Cr1 O6 Pb1 Tc1 in No. 149
functional: HSE
calculated smallest valence-to-conduction band separation at the same k-point: 0.79 eV

Ag1 F5 Ir1 in No. 15
functional: r²SCAN
calculated smallest valence-to-conduction band separation at the same k-point: 0.68 eV

Nb1 O8 Ti3 in No. 36
functional: HSE
calculated smallest valence-to-conduction band separation at the same k-point: 1.11 eV

Y4C7 in P21/c
functional: HSE
calculated smallest valence-to-conduction band separation at the same k-point: 1.23 eV
calculated band gap including spin-orbit coupling: 1.18 eV

K3CaPu2O9 in Cm
functional: r2SCAN+U
calculated smallest valence-to-conduction band separation at the same k-point: 1.19 eV
calculated band gap including spin-orbit coupling: 0.88 eV

Ba4Gd2Cd3S10 in Cmc21
functional: HSE
calculated smallest valence-to-conduction band separation at the same k-point: 2.83 eV

Bi1 Br8 Rb1 Zn2 in No. 148
functional: HSE
calculated smallest valence-to-conduction band separation at the same k-point: 3.74 eV
calculated band gap including spin-orbit coupling: 2.66 eV
calculated E<sub>g</sub>^dir (with SOC): 2.67 eV

Ba2 Bi1 In1 S5 in No. 36, r2SCAN+rVV10 optimized structure
functional: PBE0
calculated smallest valence-to-conduction band separation at the same k-point: 3.43 eV

B1 N3 Sr3 in No. 176
functional: HSE
calculated smallest valence-to-conduction band separation at the same k-point: 1.60 eV
calculated band gap including spin-orbit coupling: 1.59 eV
ρ<sub>calc</sub>: 4.35 g/cm³
energy above the convex hull of competing phases: 118 meV/atom

Ag1 Mo1 S4 Ta1 in No. 51
functional: HSE
calculated smallest valence-to-conduction band separation at the same k-point: 1.45 eV

CuGaSnS4 in I-4
functional: HSE
calculated smallest valence-to-conduction band separation at the same k-point: 2.09 eV
calculated band gap including spin-orbit coupling: 2.09 eV
calculated E<sub>g</sub>^dir (with SOC): 2.09 eV

C<sub>14</sub>H<sub>10</sub>CoN<sub>8</sub>O<sub>2</sub> in No. 12
functional: HSE
calculated smallest valence-to-conduction band separation at the same k-point: 3.85 eV

Sb2TeS2 in R3m
functional: HSE
calculated smallest valence-to-conduction band separation at the same k-point: 1.05 eV

C22H30CdCl2N10O6S2 in P-1
functional: r2SCAN+rVV10
calculated smallest valence-to-conduction band separation at the same k-point: 2.05 eV

LaV3O9 in C2221
functional: r²SCAN
calculated smallest valence-to-conduction band separation at the same k-point: 3.06 eV

C8H16CuN2O5 in Pmmn
functional: HSE
calculated smallest valence-to-conduction band separation at the same k-point: 3.52 eV

Na2CuMnCl6 in P1
functional: HSE
calculated smallest valence-to-conduction band separation at the same k-point: 2.31 eV

Al1 Sb1 Te1 Zn1 in No. 160
functional: r2SCAN+rVV10
calculated smallest valence-to-conduction band separation at the same k-point: 1.63 eV

C<sub>18</sub>H<sub>12</sub>Cl<sub>3</sub>OP in No. 2
functional: HSE
calculated smallest valence-to-conduction band separation at the same k-point: 4.50 eV
calculated band gap including spin-orbit coupling: 4.48 eV

K1 Sb1 in No. 14
functional: HSEsol
calculated smallest valence-to-conduction band separation at the same k-point: 1.23 eV
lab value: band gap = 0.9 eV

In2 S3 in No. 12
functional: HSE
calculated smallest valence-to-conduction band separation at the same k-point: 1.71 eV
calculated band gap including spin-orbit coupling: 1.59 eV
lab value: In2 S3 (I41/amd): band gap = 2.12 eV (powder, optical characterisation); In2 S3 (β, I41/amd): smallest direct gap = 2.03 eV (300 K, optical)

C26H34N2O4S4 in P-1
functional: HSE
calculated smallest valence-to-conduction band separation at the same k-point: 1.86 eV
calculated band gap including spin-orbit coupling: 1.63 eV

Au1 Cl3 in No. 14
functional: optB86b-vdW
calculated smallest valence-to-conduction band separation at the same k-point: 1.17 eV

Br6 K2 Na1 Pu1 in No. 14
functional: HSE
calculated smallest valence-to-conduction band separation at the same k-point: 3.52 eV

SbO2F in C2/c
functional: HSE
calculated smallest valence-to-conduction band separation at the same k-point: 3.42 eV
calculated band gap including spin-orbit coupling: 3.27 eV
calculated E<sub>g</sub>^dir (with SOC): 3.42 eV

Ag3 Si1 Te3 in No. 147
functional: HSE
calculated smallest valence-to-conduction band separation at the same k-point: 1.31 eV

Se3 Ti2 in No. 148
functional: HSE
calculated smallest valence-to-conduction band separation at the same k-point: 0.98 eV

beta-quartz SiO<sub>2</sub>
functional: HSE
calculated smallest valence-to-conduction band separation at the same k-point: 7.70 eV
ρ<sub>calc</sub>: 2.43 g/cm³
energy above the convex hull of competing phases: 12 meV/atom
lab value: density = 2.533 g/cm³ (high quartz (hexagonal, called α in source), high-temperature form); SiO2 (P42/mnm): optical gap = 8.75 eV (single crystal, 290 K, optical absorption threshold)

Cu1 F6 Fe1 in No. 225
functional: HSE
calculated smallest valence-to-conduction band separation at the same k-point: 3.17 eV

TlCdTeBr in P3m1
functional: HSE
calculated smallest valence-to-conduction band separation at the same k-point: 2.30 eV
calculated band gap including spin-orbit coupling: 2.02 eV
calculated E<sub>g</sub>^dir (with SOC): 2.10 eV

BaMgTaN3 in Cmcm
functional: GW (G₀W₀@r2SCAN)
calculated smallest valence-to-conduction band separation at the same k-point: 3.01 eV
Z(VBM): 0.76
QP weight at the CBM: 0.80
calculated band gap including spin-orbit coupling: 2.79 eV
calculated E<sub>g</sub>^dir (with SOC): 2.98 eV

O4 Pt1 V1 in No. 109
functional: HSE
calculated smallest valence-to-conduction band separation at the same k-point: 2.36 eV
calculated band gap including spin-orbit coupling: 2.06 eV